Simulation summary

Within HSE06, Cu2MgSiSe2S2 [Pmn21, #31] is found to have a computed minimum direct band gap of 2.43 eV, a computed E_gap with SO coupling of 2.41 eV, a density ρ of 4.06 g/cm³ and a formation energy ΔE_cp relative to the most competing phases of 12 meV/atom.

β′-arsenic telluride [P21/m, #11] was studied in HSE06, where its computed minimum direct band gap equals 0.66 eV. In the lab, As2Te3 (C2/m) shows a band gap of 1.0 eV (298 K).

zinc-blende cadmium selenide was studied in GW (G0W0@r2SCAN), where its computed minimum direct band gap equals 1.73 eV, its VBM quasiparticle weight Z equals 0.77, its quasiparticle residue at the bottom of the conduction band equals 0.80, its computed E_gap with SO coupling equals 1.62 eV and its computed E_g^dir (with SOC) equals 1.62 eV. Experimentally, CdSe (F-43m) has a band gap of 1.7 eV (zincblende, 300 K) and a band gap of 1.7 eV (sphalerite, 300 K, direct).

Within HSE06, Al2VF9 [P-3m1] is found to have a computed minimum direct band gap of 3.72 eV.

Within HSE06, Sr5PoSe4 [I4/m, #87] is found to have a computed minimum direct band gap of 3.03 eV, a computed E_gap with SO coupling of 2.36 eV and a computed E_g^dir (with SOC) of 2.59 eV.

Within HSE06, Cs3BaPb2Po(CO3)2F3 [P3m1, #156] is found to have a computed minimum direct band gap of 1.58 eV.

Within r2SCAN+rVV10, NaLiPuCl5 [C2/c, #15] is found to have a computed minimum direct band gap of 0.95 eV and a computed E_gap with SO coupling of 0.82 eV.

Within HSE06, Mg2MnWO6 [R3] is found to have a computed minimum direct band gap of 3.43 eV, a density ρ of 5.86 g/cm³ and a formation energy ΔE_cp relative to the most competing phases of 16 meV/atom.

β-silicon nitride [P63/m, #176] was studied in r²SCAN, where its computed minimum direct band gap equals 5.20 eV. Experimentally, Si3N4 (γ, spinel, Fd-3m) has a band gap of 5.05 eV.

Within HSEsol, RbInS2 [C2/c] is found to have a computed minimum direct band gap of 3.23 eV.

Ca3Ge2P4 [P21/c, #14] was studied in HSE06, where its computed minimum direct band gap equals 1.44 eV.

Within HSE06+D3, hafnium diselenide [P-3m1, #164] is found to have a computed minimum direct band gap of 2.06 eV, a computed E_gap with SO coupling of 0.66 eV, a density ρ of 7.86 g/cm³ and a formation energy ΔE_cp relative to the most competing phases of -169 meV/atom. In the lab, it shows a smallest direct gap of 2.02 eV (1T, reflectivity), a band gap of 1.0 eV (295 K, scanning tunnelling spectroscopy) and a density of 7.46 g/cm³.

Ga4NbO8 [C2/m, #12] was studied in r²SCAN, where its computed minimum direct band gap equals 0.57 eV.

Within HSE06, pyrochlore Tl2Pt2O7 is found to have a computed minimum direct band gap of 1.93 eV.

Ag2RuBr4F2 [C2/m, #12] was studied in HSE06, where its computed minimum direct band gap equals 2.07 eV.

KNaZnO2 [C2/c] was studied in HSE06, where its computed minimum direct band gap equals 3.45 eV and its computed E_gap with SO coupling equals 3.45 eV.

C10H11ClO4S [P21, #4] was studied in HSE06, where its computed minimum direct band gap equals 5.05 eV and its computed E_gap with SO coupling equals 5.04 eV.

Within HSE06, CsTlSc2S4 [P-6m2, #187] is found to have a computed minimum direct band gap of 3.00 eV, a computed E_gap with SO coupling of 1.97 eV and a computed E_g^dir (with SOC) of 2.98 eV.

Within HSE06, Mg3Fe4V6O24 [P-1, #2] is found to have a computed minimum direct band gap of 3.71 eV.

Within HSE06, Tl5VO5 [P1] is found to have a computed minimum direct band gap of 2.02 eV.

Ba2ThMg2Bi4 [C2/m] was studied in HSE06, where its computed minimum direct band gap equals 0.39 eV and its computed E_gap with SO coupling equals 0.00 eV.

Within r2SCAN+U+rVV10, Rb2NaTiCl6 [Immm] is found to have a computed minimum direct band gap of 1.57 eV.

barium dititanate [Pnma, #62] was studied in GW (G0W0@r2SCAN), where its computed minimum direct band gap equals 5.22 eV, its VBM quasiparticle weight Z equals 0.75, its quasiparticle residue at the bottom of the conduction band equals 0.75, its computed E_gap with SO coupling equals 5.02 eV and its computed E_g^dir (with SOC) equals 5.21 eV. Experimentally, BaTi2O5 (C2) has an optical gap of 3.4 eV (roughly, at an unstated temperature, from the optical absorption edge, on a single crystal).

AgHBr3 [P-1] was studied in r2SCAN+rVV10, where its computed minimum direct band gap equals 1.44 eV.

Within HSE06, Mg2Cd3Se5 [I-4m2, #119] is found to have a computed minimum direct band gap of 2.19 eV, a density ρ of 4.64 g/cm³ and a formation energy ΔE_cp relative to the most competing phases of 4 meV/atom.

Within HSE06, Ag2SiS3 [P21/c, #14] is found to have a computed minimum direct band gap of 2.72 eV and a computed E_gap with SO coupling of 2.51 eV.

Within HSE06, Cu4Mo5O17 [P-1, #2] is found to have a computed minimum direct band gap of 1.70 eV.

K3Sr2RuO6 [C2/m, #12] was studied in HSE06, where its computed minimum direct band gap equals 3.06 eV.

Within HSE06, Be8Se3S5 [Cm, #8] is found to have a computed minimum direct band gap of 4.41 eV, a computed E_gap with SO coupling of 4.19 eV, a density ρ of 3.18 g/cm³ and a formation energy ΔE_cp relative to the most competing phases of 19 meV/atom.

Within HSE06, NaBaSr2GaSbAsTe2 [P21/c, #14] is found to have a computed minimum direct band gap of 1.65 eV and a computed E_gap with SO coupling of 1.49 eV.

Within r2SCAN+rVV10, BaAlBrCl4 [C2/m, #12] is found to have a computed minimum direct band gap of 4.76 eV.

Cu2CdIn2S5 [Cm, #8] was studied in HSE06, where its computed minimum direct band gap equals 1.01 eV, its computed E_gap with SO coupling equals 1.01 eV, its density ρ equals 4.68 g/cm³ and its formation energy ΔE_cp relative to the most competing phases equals 15 meV/atom.